r2SCAN meta-GGA gives Zn4O2NF [Pc] a formation enthalpy of -1.30 eV per atom. r²SCAN+rVV10 gives As<sub>2</sub>Cu<sub>3</sub> [No. 12] a formation enthalpy of 0.01 eV per atom. PET-OMAD-S (machine-learned potential) gives CdHg6Te7 [R3m] a formation enthalpy of -0.17 eV per atom. r²SCAN+rVV10 predicts that C<sub>7</sub>H<sub>5</sub>ON [No. 2] has a formation enthalpy of -0.08 eV per atom. r2SCAN meta-GGA predicts that Yb2Sn2O7 [Fd-3m] has a formation enthalpy of -2.64 eV per atom. In experiments on Yb2Sn2O7 (Fd-3m), the formation enthalpy is -3008 kJ/mol (drop solution calorimetry with the oxides' enthalpies). PBEsol+D3(BJ) gives BaGa2B2O7 [R32] a formation enthalpy of -2.37 eV per atom. r²SCAN+rVV10 gives As<sub>2</sub>PSn<sub>2</sub>Sr<sub>2</sub> [No. 12] a formation enthalpy of -0.80 eV per atom. r²SCAN0 gives defect chalcopyrite cadmium indium telluride [No. 82] a formation enthalpy of -0.61 eV per atom. r²SCAN+U predicts that CrF<sub>6</sub>NiRb [No. 149] has a formation enthalpy of -2.83 eV per atom. HSE06 hybrid DFT gives MoNi<sub>3</sub>Pt<sub>3</sub> [No. 176] (remark: doubtful: it includes the strain energy of another functional's geometry) a formation enthalpy of -0.05 eV per atom. SCAN+rVV10 predicts that Hg<sub>2</sub>MgTe<sub>4</sub>Zn [No. 160] has a formation enthalpy of -0.40 eV per atom. rMS-RPBEl predicts that GdNdO<sub>2</sub> [No. 166] (remark: doubtful: it includes the strain energy of another functional's geometry) has a formation enthalpy of -2.66 eV per atom. r2SCAN meta-GGA predicts that orthorhombic BaCaSn2O6 [Pmc21] has a formation enthalpy of -2.43 eV per atom. HSE06 hybrid DFT gives Ag<sub>2</sub>AlInSe<sub>4</sub> [No. 82] (remark: doubtful: it includes the strain energy of another functional's geometry) a formation enthalpy of -0.67 eV per atom. GGA-PBEsol predicts that lanthanum monogermanide [No. 194] (initially wurtzite) has a formation enthalpy of -0.22 eV per atom. rev-vdW-DF2 gives LiCNS [R3m] a formation enthalpy of -0.42 eV per atom. r2SCAN meta-GGA gives Ge<sub>4</sub>Hf<sub>3</sub>Ru<sub>4</sub> [No. 71] a formation enthalpy of -0.59 eV per atom. MS-PBEl gives AgInSn [No. 216] a formation enthalpy of -0.05 eV per atom. r2SCAN meta-GGA gives AgPt<sub>2</sub>Sc [No. 123] a formation enthalpy of -0.87 eV per atom. r2SCAN meta-GGA gives Cl<sub>6</sub>Na<sub>3</sub>Sc [No. 14] a formation enthalpy of -2.24 eV per atom. DFT-LDA gives alpha-gallium sesquioxide [No. 167] a formation enthalpy of -2.13 eV per atom. Measurements on Ga2O3 (C2/m) find a formation enthalpy of -1080 kJ/mol (298 K). r2SCAN meta-GGA gives ThOsH6 [R-3m] a formation enthalpy of -0.47 eV per atom. r2SCAN meta-GGA gives CaPdAgGe2 [I-4m2] a formation enthalpy of -0.50 eV per atom. r2SCAN meta-GGA predicts that H<sub>8</sub>MgNa<sub>6</sub> [No. 225] has a formation enthalpy of -0.29 eV per atom.